Calculations on Pr at the Sc position (Pr(Sc)) in thortveitite (scandium disilicate) (at the defect's most favorable μ limit) with r2SCAN with HSE06 band edges yield a formation energy at the VBM for charge state +1 of -0.38 eV and a formation energy at the VBM for charge state 0 of 0.69 eV.

Calculations on HfZrSnSe6 in R3 with rev-vdW-DF2 yield a density of electronic states g(E) within roughly 0.4 eV on either side of the Fermi level of 0.268 states/eV per atom.

Calculations on BaPb2SnTe4 in P4/mmm with r2SCAN meta-GGA yield a lowest ω_opt(Γ) (< 0 if imaginary) of -59.44 cm^-1.

With r2SCAN meta-GGA, we obtain for BaCr₂S₄ in Pmmn, No. 59 (at 300 kelvin) a phonon frequency at 50% of cumulative κ_lat (grain size 100 nm) of 107 cm^-1 and a phonon frequency at 90% of cumulative κ_lat (grain size 100 nm) of 203 cm^-1.

Calculations on monolayer PdSe2 on Ta(110) with r2SCAN+rVV10 (remark: the sheet didn't stay whole) yield an ideal work of separation (unrelaxed) of 5.56 J/m^2, an interface distance d of 2.04 Å, a contact work function of 4.99 eV and a vacuum level shift on adding the 2D layer of 0.309 eV.

With r2SCAN meta-GGA, we obtain for BaAlF5 in P21/c a me* (22° from a*) of 0.50 m0, a me* (2° from [101̄]) of 0.55 m0 and an electron effective mass along the b axis of 0.59 m0.

Calculations on C₁₆H₁₃Cl₂N₃S in C2/c, No. 15 with r2SCAN+rVV10 yield a number of 2p electrons per carbon atom in filled states of 2.6, a centre of gravity of the occupied C 2p states with respect to the top of the valence band of -5.65 eV, a number of 1s electrons per hydrogen atom in filled states of 0.7, a centre of gravity of the occupied H 1s states with respect to the top of the valence band of -6.68 eV, a number of 2p electrons per nitrogen atom in filled states of 3.4 and a centre of gravity of the occupied N 2p states with respect to the top of the valence band of -5.03 eV.

With r2SCAN meta-GGA, we obtain for ordered TiIn₀.₅Ga₀.₅ in P4/mmm, No. 123 an elastic constant C11 of 210 GPa, an elastic constant C12 of 65.7 GPa, an elastic constant C13 of 76.1 GPa, an elastic constant C33 of 187 GPa, an elastic constant C44 of 93.0 GPa and an elastic constant C66 of 42.1 GPa.

With r2SCAN+SOC, we obtain for holes in hexagonal WSi2 in P6222 (remark: The undoped crystal's own electrons and holes change the coefficient by 10 μV/K or more up to 10¹⁹ per cm³ at 300 K, up to 10²⁰ at 600 K and up to 10²⁰ at 900 K, and the second set's often at heavier doping and lower temperature too. Those values, of which some even have their sign reversed, hang on the gap, and on giving electrons and holes the same relaxation time. HSE06 gives these bands a gap of 0.41 eV) a maximum power factor per unit relaxation time (PF/τ) for Seebeck magnitudes ≥ 100 μV/K at room temperature of 8.7 ×10¹⁰ W/(m K² s) and a maximum power factor per unit relaxation time (PF/τ) for Seebeck magnitudes ≥ 100 μV/K at 600 K of 33 ×10¹⁰ W/(m K² s).

Calculations on CsAg3SeS in P3m1 with r2SCAN+rVV10 yield a Se-site Vzz of 12.9 ×10²¹ V/m², an EFG asymmetry parameter η at the Se site of 0.00, a S-site Vzz of 4.12 ×10²¹ V/m², an EFG asymmetry parameter η at the S site of 0.00, a S NQCC (absolute value) of 6.91 MHz and a highest S NQR frequency of 3.46 MHz.

With r2SCAN meta-GGA, we obtain for Fr₉Bi₂Sb in Immm, No. 71 a heat of formation of -0.43 eV atom⁻¹.

With HSEsol, we obtain for HgAlAsSe in R3m, No. 160 a calculated bandgap energy of 0.99 eV.

Calculations on TlCuPaSe₃ in Cmcm, No. 63 with r2SCAN+rVV10 yield a net magnetization of 0.00 μ_B/atom.

With HSE06 hybrid DFT, we obtain for AgAlTeSe (101) in I2₁2₁2₁, No. 24 (Te termination above Al, from the bulk band edges) a VBM depth below vacuum of 6.09 eV.

Calculations on LaBiAl₂O₆ in I4mm, No. 107 with r2SCAN meta-GGA yield an orientationally averaged electronic relative permittivity εr,∞ of 5.050, an orientationally averaged refractive index in the long-wavelength limit of 2.247 and a linear birefringence (e-ray index minus o-ray index) of -0.103.

Calculations on SnMoSe₅ in P1, No. 1 with r2SCAN+rVV10 yield an atomic volume of 26.0 Å³ per atom.

With HSE06 hybrid DFT, we obtain for GdIn13Se21 in P3 a calculated bandgap energy of 1.42 eV.

Calculations on VRh₄CuGa₂ in P4/mmm, No. 123 with r2SCAN meta-GGA yield a heat of formation of -0.56 eV atom⁻¹.

With r2SCAN meta-GGA, we obtain for HfRh2Cu in Fm-3m a lightness (L*) of 75, a CIELAB red-green coordinate a* of 5, a b* (CIELAB color) of -3 and a chroma (C*ab) of 6.

Calculations on AuSb₂As in Pmm2, No. 25 with r2SCAN meta-GGA yield a number of 4s electrons per arsenic atom in filled states of 1.7, an EF-referenced center of mass of the occupied As 4s partial DOS of -11.00 eV, a number of 4p electrons per arsenic atom in filled states of 3.5 and an EF-referenced center of mass of the occupied As 4p partial DOS of -3.63 eV.

Calculations on YTaAl in P4/nmm with r2SCAN meta-GGA yield a plasma energy ħω_p of 3.37 eV, a square root of the mean-square Fermi velocity of 4.49 ×10⁵ m/s, a resistivity–mean free path product (ρλ) of 21.3 ×10⁻¹⁶ Ω m², a lowest Drude plasma frequency of 1.38 eV, a largest principal value of ωp of 4.01 eV and a figure of merit ρλ along the optimal transport axis of 15.5 ×10⁻¹⁶ Ω m².

With r2SCAN+U, we obtain for CaCrO₃ in Pnma, No. 62 a vibrational free energy at 50 K of 67 meV atom⁻¹, a vibrational free energy at 100 K of 67 meV atom⁻¹, a vibrational free energy at 200 K of 60 meV atom⁻¹, a vibrational free energy at 298 K of 45 meV atom⁻¹, a vibrational free energy at 600 K of -34 meV atom⁻¹ and a vibrational free energy at 1000 K of -195 meV atom⁻¹.

With r2SCAN+rVV10, we obtain for Hg₂UF₆ in P3̄1m, No. 162 a mean atoms-in-molecules (AIM) charge on Hg of 0.46 e, a mean atoms-in-molecules (AIM) charge on U of 3.13 e and a mean atoms-in-molecules (AIM) charge on F of -0.67 e.

Calculations on holes in MgB₂C₂ in Pnnm, No. 58 with HSE06+SOC yield a maximum power factor per unit relaxation time (PF/τ) for Seebeck magnitudes ≥ 100 μV/K at room temperature of 5.1 ×10¹⁰ W/(m K² s) and a maximum power factor per unit relaxation time (PF/τ) for Seebeck magnitudes ≥ 100 μV/K at 600 K of 26 ×10¹⁰ W/(m K² s).

Calculations on PbZnTe2 in R3m (-2% biaxial strain in the (0001) plane) with rSCAN yield a calculated minimum direct band gap of 1.206 eV.

When GaS (P63/mmc) is measured, the smallest direct gap is 2.92 eV (modulated reflectance at room temperature). Calculations on beta-gallium(II) sulfide with r2SCAN0 yield a calculated minimum direct band gap of 3.764 eV.

Calculations on SrTcO3 in Pnma (double counting: following, bands: r2scan, kelvin: 600) with r2SCAN+DMFT at 600 K, paramagnetic yield a largest long-lived local moment along one axis in paramagnetic DMFT of 2.47 μB and a maximum DMFT instantaneous local moment √⟨m_z²⟩ of 2.73 μB.

With r2SCAN meta-GGA, we obtain for Y₄CrGa₁₂ in Im3̄m, No. 229 a mean atoms-in-molecules (AIM) charge on Y of 1.57 e, a mean atoms-in-molecules (AIM) charge on Cr of 0.46 e and a mean atoms-in-molecules (AIM) charge on Ga of -0.56 e.

With r2SCAN+U, we obtain for Co₂(OH)₃Br (cobalt hydroxybromide) in C2/m, No. 12 (at 300 kelvin) a phonon frequency at 50% of cumulative κ_lat (grain size 100 nm) of 65 cm^-1 and a phonon frequency at 90% of cumulative κ_lat (grain size 100 nm) of 140 cm^-1.

Calculations on Ac₃Ta₂O₂N₅ in I4/mmm, No. 139 with r2SCAN meta-GGA yield an electron density-of-states effective mass of 0.63 m0, a conduction band effective density of states Nc at room temperature of 1.3e+19 cm^-3, an E_CB2 − E_CB1 of 0.13 eV, a mh* of 1.1 m0, a mdh* of 2.9 m0 and a hole effective density of states (Nv) at room temperature of 1.2e+20 cm^-3.

With r2SCAN meta-GGA, we obtain for Ta₂Ni₂Rh in P4/mbm, No. 127 a Ta-site Vzz of -7.88 ×10²¹ V/m², an EFG asymmetry parameter η at the Ta site of 0.50, a Ta NQCC (absolute value) of 604 MHz, a highest Ta NQR frequency of 126 MHz, a Ni-site Vzz of 7.12 ×10²¹ V/m² and an EFG asymmetry parameter η at the Ni site of 0.24.

With r2SCAN meta-GGA, we obtain for ErNiGe₃ in Cmmm, No. 65 a Ni-site Vzz of -3.28 ×10²¹ V/m², an EFG asymmetry parameter η at the Ni site of 0.14, a Ni NQCC (absolute value) of 12.9 MHz and a highest Ni NQR frequency of 6.45 MHz.